Computed values

We ran r2SCAN+rVV10 on Te3 Zn1 Zr1 (space group Pm) and found that its heat of formation is -0.82 eV/atom. We ran r2SCAN-L on Cd5MgSe4Te2 (space group P3m1) and found that its heat of formation is -0.74 eV/atom. We ran MACE-MPA-0 (machine-learned potential) on La1 O6 Sb1 Sn1 (space group P312) and found that its heat of formation is -2.33 eV/atom. We ran DFT (LDA) on Au3 Ga4 Pd1 Y2 (space group P-4m2) (remark: doubtful: it includes the strain energy of another functional's geometry) and found that its heat of formation is -0.70 eV/atom. When Al5 In1 La5 (space group P-6m2) is calculated with DFT-r2SCAN, the heat of formation is -0.52 eV/atom. When Co1 Pt1 (space group Pnma) is calculated with DFT-PBEsol, the heat of formation is -0.05 eV/atom. In the lab, Co1 Pt1 (P4/mmm) shows a formation enthalpy of -25 kJ/mol, or -0.13 eV/atom (thermochemical compilation). We ran BEEF-vdW on B3AsSb2 (space group Cm) (remark: doubtful: it relaxed to a cell whose proportions differ from the given one's by over 8%) and found that its heat of formation is 0.63 eV/atom. We ran DFT-r2SCAN on Be2 F8 Ga1 K1 (space group C2/m) and found that its heat of formation is -3.25 eV/atom. When Cs2 F1 H2 I3 (space group Fmm2) is calculated with optB88-vdW, the heat of formation is -1.57 eV/atom. We ran DFT-r2SCAN on Ti3TaZn2C2 (space group P3m1) and found that its heat of formation is -0.62 eV/atom. We ran DFT-r2SCAN on K3 Pu2 S6 Ti1 (space group C2/m) and found that its heat of formation is -1.83 eV/atom. When Hf1 N2 O4 Sc2 Zr1 (space group C2) is calculated with DFT-r2SCAN, the heat of formation is -2.95 eV/atom. We ran DFT-r2SCAN on NaAgF6 (space group R-3) and found that its heat of formation is -1.44 eV/atom. When Ag6 Cl8 Ra1 (space group R-3) is calculated with r2SCAN+rVV10, the heat of formation is -1.09 eV/atom. We ran DFT-r2SCAN on Ag1 O1 Sc3 (space group Imma) and found that its heat of formation is -1.48 eV/atom. When As6 Cd1 Sb2 Sn4 Zn3 (space group P1) is calculated with DFT-PBEsol, the heat of formation is -0.08 eV/atom.